GGA-PBEsol predicts that monoclinic AgNbO₃ (space group C2/m, No. 12) has an average volume per atom of 12.9 A^3/atom. Experimentally, AgNbO3 (Pbcm) has a volume of 12.15 Å³/atom (292 K, diffraction). r2SCAN meta-GGA gives B2 MgAu (space group Pm-3m) an Au 5d partial density of states at the Fermi level per eV per Au atom of 0.046.